At the r2SCAN level, Sc6Co5 (space group No. 71) shows an energy above hull of 60 meV/atom, a cohesive energy of 4.55 eV/atom, a states at Fermi level of 0.38 per eV per atom, an unenhanced Sommerfeld coefficient of 9.8 mJ/(mol K²) and a density of 5.13 g/cm³.
At the r2SCAN level, D022 VPt3 (space group No. 139) shows an energy above hull of 0.0 meV/atom, a cohesive energy of 5.95 eV/atom, a states at Fermi level of 0.72 per eV per atom, an unenhanced Sommerfeld coefficient of 6.80 mJ/(mol K²), a density of 17.93 g/cm³ and a formation energy with spin-orbit coupling of -0.504 eV/atom. Measurements on VPt3 (I4/mmm) find a formation enthalpy of -110 kJ/mol (direct synthesis calorimetry at 1473 K).